DFT results

1. MnRhPd6 (C2/m): DFT-r2SCAN ΔE_hull 58 meV per atom, crystal binding energy relative to isolated atoms 4.30 eV/atom, electronic DOS g(E_F) 0.97 per eV per atom, bare Sommerfeld coefficient 18.24 mJ/(mol K²), density ρ 11.16 g/cm³
2. IrGa2Sn (Cmcm): DFT-r2SCAN ΔE_hull 115 meV per atom, crystal binding energy relative to isolated atoms 4.28 eV/atom, electronic DOS g(E_F) 0.29 per eV per atom, bare Sommerfeld coefficient 2.68 mJ/(mol K²), density ρ 10.55 g/cm³, spin-orbit-corrected formation energy per atom -0.248 eV/atom
3. Sr3Pd4Zn4 (Immm, no. 71): DFT-r2SCAN ΔE_hull 25 meV per atom, crystal binding energy relative to isolated atoms 3.08 eV/atom, electronic DOS g(E_F) 0.38 per eV per atom, bare Sommerfeld coefficient 9.8 mJ/(mol K²), density ρ 6.48 g/cm³
4. La5Zn4Ga (P4/mmm, no. 123): DFT-r2SCAN ΔE_hull 19 meV per atom, crystal binding energy relative to isolated atoms 3.22 eV/atom, electronic DOS g(E_F) 0.94 per eV per atom, bare Sommerfeld coefficient 22.1 mJ/(mol K²), density ρ 6.41 g/cm³
5. PtGa5 (P2_1/m, no. 11): DFT-r2SCAN ΔE_hull 0.0 meV per atom, crystal binding energy relative to isolated atoms 3.64 eV/atom, electronic DOS g(E_F) 0.26 per eV per atom, bare Sommerfeld coefficient 3.60 mJ/(mol K²), density ρ 8.62 g/cm³, spin-orbit-corrected formation energy per atom -0.317 eV/atom
6. indium monotelluride-I (InTe): r²SCAN+rVV10 ΔE_hull 67 meV per atom, crystal binding energy relative to isolated atoms 2.95 eV/atom, electronic DOS g(E_F) 0.02 per eV per atom, bare Sommerfeld coefficient 0.12 mJ/(mol K²), density ρ 6.28 g/cm³, spin-orbit-corrected formation energy per atom -0.364 eV/atom [measured: density 6.29 g/cm³ (298 K), formation enthalpy -0.369 eV/atom (298.15 K, direct synthesis in a calorimetric bomb)]
7. Ti4Cr2Si5 (Ibam, no. 72): DFT-r2SCAN ΔE_hull 18 meV per atom, crystal binding energy relative to isolated atoms 5.09 eV/atom, electronic DOS g(E_F) 0.51 per eV per atom, bare Sommerfeld coefficient 13.3 mJ/(mol K²), density ρ 4.77 g/cm³
8. RbCe2S4 (Pnma, no. 62): r²SCAN+rVV10 ΔE_hull 14 meV per atom, crystal binding energy relative to isolated atoms 5.22 eV/atom, electronic DOS g(E_F) 1.52 per eV per atom, bare Sommerfeld coefficient 25.13 mJ/(mol K²), density ρ 4.23 g/cm³
9. Mn5Ga2Si (I4/mmm, no. 139): DFT-r2SCAN ΔE_hull 48 meV per atom, crystal binding energy relative to isolated atoms 3.53 eV/atom, electronic DOS g(E_F) 0.44 per eV per atom, bare Sommerfeld coefficient 8.32 mJ/(mol K²), density ρ 7.17 g/cm³
10. PuAm4O10 (I4/mmm, no. 139): DFT-r2SCAN ΔE_hull 1 meV per atom, crystal binding energy relative to isolated atoms 5.91 eV/atom, electronic DOS g(E_F) 0.62 per eV per atom, bare Sommerfeld coefficient 21.9 mJ/(mol K²), density ρ 11.72 g/cm³, spin-orbit-corrected formation energy per atom -3.293 eV/atom
11. YTeS (Immm, no. 71): r²SCAN+rVV10 ΔE_hull 46 meV per atom, crystal binding energy relative to isolated atoms 5.09 eV/atom, electronic DOS g(E_F) 0.13 per eV per atom, bare Sommerfeld coefficient 0.90 mJ/(mol K²), density ρ 5.28 g/cm³, spin-orbit-corrected formation energy per atom -1.779 eV/atom
12. MgMnNi4 (F-43m): DFT-r2SCAN ΔE_hull 36 meV per atom, crystal binding energy relative to isolated atoms 4.09 eV/atom, electronic DOS g(E_F) 0.74 per eV per atom, bare Sommerfeld coefficient 10.44 mJ/(mol K²), density ρ 7.01 g/cm³
13. Ba2Ag3In5 (P-4m2): DFT-r2SCAN ΔE_hull 37 meV per atom, crystal binding energy relative to isolated atoms 2.86 eV/atom, electronic DOS g(E_F) 0.45 per eV per atom, bare Sommerfeld coefficient 10.5 mJ/(mol K²), density ρ 6.97 g/cm³
14. U3Ni4Si4 (Immm): DFT-r2SCAN ΔE_hull 36 meV per atom, crystal binding energy relative to isolated atoms 5.48 eV/atom, electronic DOS g(E_F) 0.99 per eV per atom, bare Sommerfeld coefficient 25.6 mJ/(mol K²), density ρ 9.65 g/cm³, spin-orbit-corrected formation energy per atom -0.621 eV/atom
15. Cs2Co3CrF12 (R-3m): r²SCAN+U ΔE_hull 3 meV per atom, electronic DOS g(E_F) 0.15 per eV per atom, bare Sommerfeld coefficient 6.5 mJ/(mol K²), density ρ 4.29 g/cm³
16. Ta14Pt (P42/mnm): DFT-r2SCAN ΔE_hull 11 meV per atom, crystal binding energy relative to isolated atoms 7.94 eV/atom, electronic DOS g(E_F) 0.69 per eV per atom, bare Sommerfeld coefficient 24.3 mJ/(mol K²), density ρ 16.64 g/cm³, spin-orbit-corrected formation energy per atom -0.140 eV/atom
17. SrCaAuGa (Amm2): DFT-r2SCAN ΔE_hull 81 meV per atom, crystal binding energy relative to isolated atoms 3.15 eV/atom, electronic DOS g(E_F) 0.81 per eV per atom, bare Sommerfeld coefficient 7.64 mJ/(mol K²), density ρ 5.82 g/cm³, spin-orbit-corrected formation energy per atom -0.626 eV/atom
18. MnIBr2 (Cm): r²SCAN+U+rVV10 ΔE_hull 184 meV per atom, electronic DOS g(E_F) 0.55 per eV per atom, bare Sommerfeld coefficient 5.24 mJ/(mol K²), density ρ 4.71 g/cm³, spin-orbit-corrected formation energy per atom -0.764 eV/atom
19. La3Hf (I4/mmm, no. 139): DFT-r2SCAN ΔE_hull 212 meV per atom, crystal binding energy relative to isolated atoms 4.33 eV/atom, electronic DOS g(E_F) 1.21 per eV per atom, bare Sommerfeld coefficient 11.44 mJ/(mol K²), density ρ 7.78 g/cm³, spin-orbit-corrected formation energy per atom 0.214 eV/atom
20. Sr2BiSnO6 (P21/c): DFT-r2SCAN ΔE_hull 43 meV per atom, crystal binding energy relative to isolated atoms 4.81 eV/atom, electronic DOS g(E_F) 0.19 per eV per atom, bare Sommerfeld coefficient 4.5 mJ/(mol K²), density ρ 6.88 g/cm³, spin-orbit-corrected formation energy per atom -2.143 eV/atom
21. Ca3Pt8Ag (R3m): DFT-r2SCAN ΔE_hull 0.0 meV per atom, crystal binding energy relative to isolated atoms 5.37 eV/atom, electronic DOS g(E_F) 0.58 per eV per atom, bare Sommerfeld coefficient 16.6 mJ/(mol K²), density ρ 13.56 g/cm³, spin-orbit-corrected formation energy per atom -0.800 eV/atom
22. Y3CoSn2 (Pnma, no. 62): DFT-r2SCAN ΔE_hull 71 meV per atom, crystal binding energy relative to isolated atoms 4.59 eV/atom, electronic DOS g(E_F) 0.53 per eV per atom, bare Sommerfeld coefficient 7.50 mJ/(mol K²), density ρ 6.11 g/cm³, spin-orbit-corrected formation energy per atom -0.661 eV/atom
23. YAu4Zn6 (P-6m2): DFT-r2SCAN ΔE_hull 14 meV per atom, crystal binding energy relative to isolated atoms 2.81 eV/atom, electronic DOS g(E_F) 0.37 per eV per atom, bare Sommerfeld coefficient 9.6 mJ/(mol K²), density ρ 10.95 g/cm³, spin-orbit-corrected formation energy per atom -0.404 eV/atom
24. La2AuAl2 (C2/m, no. 12): DFT-r2SCAN ΔE_hull 55 meV per atom, crystal binding energy relative to isolated atoms 4.32 eV/atom, electronic DOS g(E_F) 0.79 per eV per atom, bare Sommerfeld coefficient 9.25 mJ/(mol K²), density ρ 6.84 g/cm³, spin-orbit-corrected formation energy per atom -0.649 eV/atom